Calculated properties

HSE06 run on InAl3P2As2 (R3m), at 6 GPa finished: computed min. direct gap = 2.807 eV
HSE06 run on rhombohedral Ti3Si4C7 (R3m), ε_biax = +2.4% in the (0001) plane, all other strains zero finished: computed min. direct gap = 2.030 eV
GW (G0W0 from HSE06) run on cubic KAg3ZrSe4 (P-43m) finished: computed min. direct gap = 3.148 eV
PBEsol run on monoclinic InAlBP3 (Cm) finished: computed min. direct gap = 0.592 eV
B3PW91 run on rhombohedral CsK2InCl6 (R3), -1% isotropic strain within the (0001) plane finished: computed min. direct gap = 5.584 eV
evGW0@r2SCAN run on tetragonal LiCuBi2O2S2 (P-4m2) finished: computed min. direct gap = 1.462 eV, optical transition energy (median) = 5.442 eV
r2SCAN run on tetragonal Rb2SCl4IBr (I4), constrained to the K2SCl4IBr lattice finished: computed min. direct gap = 1.984 eV
PBEsol+U run on BaCuSeF (P4/nmm) finished: computed min. direct gap = 1.854 eV; vs experiment: band gap = 3.0 eV (298 K, bulk sample, undoped)
HSE06 run on Al5As2Sb3 (Imm2) finished: computed min. direct gap = 1.399 eV
GAM run on rhombohedral GaAl4P5 (R3m) finished: computed min. direct gap = 2.601 eV
GW (G0W0 from HSE06) run on tetragonal Na2Y2SbCl5 (I4/mmm), at a pressure of 1 GPa finished: computed min. direct gap = 1.353 eV
GW (G0W0 from HSE06) run on monoclinic B2Cl3I3 (Pm), at a pressure of 4.5 GPa finished: computed min. direct gap = 4.750 eV
r2SCAN0 run on MoSi2-type OsAl2 finished: computed min. direct gap = 2.858 eV
RS-DDH+SOC run on trigonal Sn3SeS5 (P3m1), -0.75% isotropic strain within the (0001) plane finished: computed min. direct gap = 2.076 eV
HSE06 run on rhombohedral Al4P3Sb (R3m), -1.2% axial strain in the [0001] direction finished: computed min. direct gap = 1.368 eV
r2SCAN+D3(BJ) run on PbZnSeTe, 2D sheet finished: computed min. direct gap = 1.597 eV
HSE06 run on tetragonal LaBi2O4Cl (P4/mmm), -0.5% isotropic strain within the (001) plane finished: computed min. direct gap = 2.779 eV, directionally averaged hole effective mass (harmonic mean) = 0.921 m0, optical transition energy (median) = 7.512 eV; vs experiment: unstrained LaBi2O4Cl (P21/c): band gap = 2.79 eV (powder, optical absorption edge)
DD-r2SCANH run on rhombohedral Li4ZnN2 (R-3m) finished: computed min. direct gap = 3.726 eV
HISS run on trigonal germanium carbide (GeC) (P3m1) finished: computed min. direct gap = 4.914 eV
PBE0 run on triclinic Sn2S3Se (P-1), +1.6% isotropic strain within the (100) plane finished: computed min. direct gap = 2.289 eV
r2SCAN0 run on Cd2Al2Se3Te2 (P-3m1), +1.5% biaxial strain in the (0001) plane finished: computed min. direct gap = 2.858 eV
HISS run on monoclinic arsenic(III) selenide (As2Se3) (C2/m), -1.5% axial strain in the [100] direction finished: computed min. direct gap = 1.327 eV; vs experiment: unstrained As2Se3 (phase not stated): smallest direct gap = 2.2 eV (single crystal, optical absorption and photoconduction)
HSE06 run on rhombohedral Ru4Si3Ge (R3) finished: computed min. direct gap = 0.838 eV
r2SCAN+SOC run on rhombohedral In3GaP3Sb (R3m), +3% axial strain in the [1-100] direction finished: computed min. direct gap = 0.147 eV